Calculated properties

LDA+SOC predicts that Ti6AgSn [No. 187] has a calculated bandgap of 0.00 eV.
HSE06 gives CaFe2O4-type CaGa2O4 a calculated bandgap of 5.08 eV.
HISS gives rock-salt InTe (uniaxial strain ∥ [111]: -3%) a calculated bandgap of 0.00 eV. In experiments on unstrained InTe (tetragonal TlSe-type, I4/mcm), the band gap is 0.4 eV (77 K, scanning tunnelling spectroscopy).
HSE06 predicts that Y3CoGe2 [No. 62] has a calculated bandgap of 0.00 eV.
HSE06 predicts that Li4Ag3SrF12 [Im-3] has a calculated bandgap of 3.15 eV.
LDA gives InBr3 [No. 12] a calculated bandgap of 2.40 eV.
HSE06 gives BaHg2(BO3)2 [No. 2] a calculated bandgap of 2.77 eV.
HSE06 gives Sr2GaTaO6 [I4/m] a calculated bandgap of 5.74 eV.
r²SCAN predicts that Rb2OsRuF12 [No. 5] (remark: doubtful: a missing or small moment may come from starting with too little spin, or none) has a calculated bandgap of 0.00 eV.
r²SCAN gives Sc3Bi2Se [No. 70] a calculated bandgap of 0.00 eV.
HSE06 gives CsRb3Zn2F9 [No. 164] a calculated bandgap of 0.00 eV.
HSE06 predicts that LiMnRhO4 [No. 91] has a calculated bandgap of 2.72 eV.
TASK gives CB4Cl6O [No. 160] (pressurized to 1 GPa) a calculated bandgap of 5.19 eV.
HLE17 gives CsTiO6I [No. 149] a calculated bandgap of 2.23 eV.
PBEsol gives orthorhombic BaTiO3 (under +1.12% shear between [100] and [001]) a calculated bandgap of 2.23 eV. As measured, unstrained BaTiO3 (tetragonal, P4mm) has a band gap of 3.3 eV.
HSE06 gives BrF [No. 19] a calculated bandgap of 3.42 eV.
HSE06+D3 predicts that tetragonal SiS2 has a calculated bandgap of 3.83 eV.
HSE06 gives ThZnPN [No. 166] a calculated bandgap of 1.81 eV.
HSE06 gives Rb2SnTe5 [No. 140] a calculated bandgap of 1.09 eV.
HSE06 predicts that cubic perovskite SrGeO3 has a calculated bandgap of 2.01 eV. Experimentally, it has a band gap of 2.7 eV (cubic perovskite).
HSE06 predicts that CaCuScTeS2 [No. 63] has a calculated bandgap of 0.84 eV.
LDA predicts that rhombohedral LaCoO3 (-0.5% equibiaxial strain in (0001)) has a calculated bandgap of 0.00 eV. When unstrained LaCoO3 (perovskite, R-3c) is measured, the band gap is 0.5 eV (low-spin state, t2g to eg gap).
r²SCAN0 gives double perovskite Ba2LuTaO6 a calculated bandgap of 6.21 eV.
r²SCAN gives Ba6Ga2O8(O2) [I4/m] a calculated bandgap of 3.05 eV.